With r2SCAN+U, we obtain for AgCuCo2F8 (Cmmm) a Vzz at the Co nucleus of -9.49 ×10²¹ V/m², an asymmetry parameter η of the Co EFG tensor of 0.01, a size of the Co NMR quadrupolar coupling CQ of 96.3 MHz and a highest NQR transition frequency for Co of 20.6 MHz.
Calculations on Pb2AlTaO6 (Fm-3m) (-3% biaxial strain in the (001) plane, other dimensions held) with OFR2 yield a calculated smallest direct gap of 2.611 eV.
Calculations on Cs2HgGaI3 (Immm) with r2SCAN+rVV10 yield an average net Bader charge per Cs atom of 0.82 e, an average net Bader charge per Hg atom of -0.11 e, an average net Bader charge per Ga atom of 0.59 e and an average net Bader charge per I atom of -0.71 e.
Calculations on BaSiC3(0001) surface (R-3m) with r2SCAN meta-GGA yield a surface energy σ of 0.4 J/m2.
Calculations on a chlorine-on-oxygen substitution (Cl_O) in AgPtO2 (P2/m) (Wyckoff 2n (0.41, 0.5, 0.77), μi set by the host's decomposition phases) with r2SCAN with HSE06 band edges yield an energy of formation for net charge +1 with the electron chemical potential at the VBM of 1.27 eV, an energy of formation for net charge 0 with the electron chemical potential at the VBM of 2.89 eV and an energy of formation for net charge -1 with the electron chemical potential at the VBM of 4.57 eV.
Calculations on CrPo2 (Pnnm) with r2SCAN+rVV10 yield a Vzz at the Cr nucleus of -0.76 ×10²¹ V/m², an asymmetry parameter η of the Cr EFG tensor of 0.55, a size of the Cr NMR quadrupolar coupling CQ of 2.77 MHz, a highest NQR transition frequency for Cr of 1.45 MHz, a Vzz at the Po nucleus of 73.3 ×10²¹ V/m² and an asymmetry parameter η of the Po EFG tensor of 0.32.
Calculations on Mn2AlCr3Se8 (R-3m) (T/K = 300) with r2SCAN meta-GGA yield a phonon frequency below which 50% of the heat is carried of 48 cm-1 and a phonon frequency below which 90% of the heat is carried of 111 cm-1.
Calculations on Fm-3m HfN(100) on Fd-3m Gd2Ti2O7(100) with r2SCAN+rVV10 yield a minimum interfacial distance of 2.00 angstrom and an interface dipole Δ of -2.70 eV.
With r2SCAN meta-GGA, we obtain for AgIn (P-6m2) a formation energy from the elements of 0.0 eV/atom.
With r2SCAN meta-GGA, we obtain for Hf2NbTe (P4/mmm) a plasma frequency ωp of 4.18 eV, a square root of the mean-square Fermi velocity of 4.66 ×10⁵ m/s, a λ × ρ0 of 14.5 ×10⁻¹⁶ Ω m², a min. plasma freq. of 3.27 eV, a maximum plasma frequency of 5.58 eV and a resistivity scaling figure of merit ρλ for the best axis of 9.15 ×10⁻¹⁶ Ω m².
Calculations on a copper-on-selenium substitution (Cu_Se) (site 1 of 2) in epsilon-InSe (site fraction 1/16) with r2SCAN meta-GGA (remark: doubtful: the moment doesn't fit the electron count, so bands are partly filled on this k-mesh) yield a calculated widest gap in the density of states around EF of 0.545 eV and a calculated E_gap (HOMO-LUMO) of 0.000 eV. Experiment gives undoped InSe (P-6m2) a band gap of 1.31 eV (4 K, near-band-edge photoluminescence peak).
Calculations on SrCu2GeS4 (P3_221) with r2SCAN meta-GGA (remark: signs depend on the cell's orientation) yield an EO coefficient r11 of -0.35 pm/V and an EO coefficient r41 of 0.18 pm/V.
With optPBE-vdW, we obtain for Ta5Nb6Pd(001) surface (Immm) (thickness t = 20.6 Å) (remark: doubtful: it includes the strain energy of another functional's geometry) a surface energy σ of 2.6 J/m2.
With GGA-PBEsol, we obtain for Ba2MgB2O6 (C2/m) (in the Sr2MgB2O6 lattice) a calculated electronic band gap of 5.1 eV.
With r2SCAN+rVV10 and r2SCAN, we obtain for SrB2Se6 (Cmc21) a strongest infrared line wavenumber of 560 cm-1, an intensity of the strongest IR band of 728 km/mol, a sum of infrared (IR) band intensities of 1724 km/mol and a highest polar LO phonon frequency of 670 cm-1.
With r2SCAN meta-GGA, we obtain for Mg3RhGa3 (C2/m) a Rh 4d PDOS at EF (states/eV/Rh atom) of 0.41, a Ga 4s PDOS at EF (states/eV/Ga atom) of 0.059 and a Ga 4p PDOS at EF (states/eV/Ga atom) of 0.46.